Simulation summary

With r2SCAN with HSE06 band edges, we obtain for a missing lithium atom (V_Li) in BGeLiO4 (I-4) (remark: further charges may be stable) a zero-phonon transition energy for electron capture by the q = 0 defect of 4.89 eV, a Franck–Condon relaxation energy on electron trapping by the 0 charge state of 1.48 eV, a mean phonon energy Eph for capture of an electron by the 0 charge state of 87 meV, a lower bound on the electron–phonon coupling strength (Huang–Rhys S) for electron capture at defect charge 0 of 17.1, a classical NMP barrier (e⁻ capture, initial charge state 0) of 1.96 eV and a PL peak position for radiative electron capture by the 0 charge state of 3.41 eV.

Calculations on LiMoO2(PO4) (P21/c) (at 300 K) with r2SCAN meta-GGA yield a cubic anharmonic force as a percentage of the harmonic force at classical thermal displacements of 14, a four-phonon scattering as a percentage of all scattering of heat-carrying phonons of 17 and a percentage of κ_lat carried by phonon coherences of 36.

Calculations on the (310) face of Hf5Te4 (I4/m) (terminated by Te (out of HfTe) over Hf, Te, Hf (out of HfTe) and Hf) with r2SCAN meta-GGA yield an isotropic surface stress f (tensile positive) of -0.5 N/m.

With r2SCAN meta-GGA, we obtain for amorphous HfYSiOx (Hf:Y:Si = 52:27:21) (remark: a learned potential made the glass) a static dielectric constant of 15.443.

With Boltzmann equation in PET-MAD, on a structure that the potential relaxed and DFT didn't, we obtain for Se2Sn (I-42d) (temperature: 300) a wave-like tunneling fraction of κL at room temperature from the Boltzmann transport equation with a machine learning potential of 3.00 %, a MLIP-BTE ratio of four-phonon to total scattering for heat-conducting modes at room temperature of 16.0 %, a Λ at κ_cum/κL = 0.5 (MLP-based phonon BTE, 300 K) of 18.8 nm, a lattice contribution to the a-axis thermal conductivity at room temperature (MLFF + BTE) of 1.38 W m-1 K-1, a MLIP-based phonon thermal conductivity in the b direction at room temperature from Boltzmann transport theory of 1.38 W m-1 K-1 and a lattice contribution to the c-axis thermal conductivity at room temperature from Boltzmann transport theory with a machine learning potential (MLP) of 2.35 W m-1 K-1. In the lab, Se2Sn (P-3m1) shows a thermal conductivity of 6.9 W/(m K) (single crystal, in the basal plane, 300 K, laser flash) and a thermal conductivity of 0.9 W/(m K) (single crystal, along c, 300 K, laser flash).

With r2SCAN meta-GGA, we obtain for Ca2O7V2 (C2/m) a Ca-projected mean phonon frequency of 212 cm^-1, a V-projected mean phonon frequency of 418 cm^-1 and an O-projected mean phonon frequency of 423 cm^-1.

With WC, we obtain for the (100) face of HfO8SiTi2 (Imm2) (9.6 Å thick film) a surface electron affinity of 6.2 eV.

With r2SCAN meta-GGA, we obtain for HgMgYZn2 (I-4m2) a density of states within about 0.2 eV of the Fermi energy of 0.528 states/eV per atom.

With r2SCAN meta-GGA, we obtain for BaRh3Pb6 (Cmcm) a closest Rh–Pb contact distance of 2.65 Å and a closest Ba–Pb contact distance of 3.58 Å.

With HSE06 hybrid DFT, we obtain for Cu11FeO16RbSr3 (Cm) a maximum on-site magnetic moment of 2.56 μB, a volume magnetization μ0M of 0.15 T and an energy of the lowest non-ferromagnetic order relative to the ferromagnetic state of 5 meV per magnetic atom.

Calculations on ordered Ga0.25Al0.75Sb (P-43m) with r2SCAN meta-GGA yield an average total dielectric constant (electronic + ionic) of 12.5, a mean polar optical phonon energy of 36 meV and a mean energy of the phonon modes ⟨Eph⟩ of 23 meV.

With r2SCAN shifted to the HSE06 gap, we obtain for alpha-BiClO3Se a RI at 589 nm (along a) of 2.05, a refractive index at 589 nm for light polarized along b of 2.15 and a refractive index nc at 589 nm of 2.07.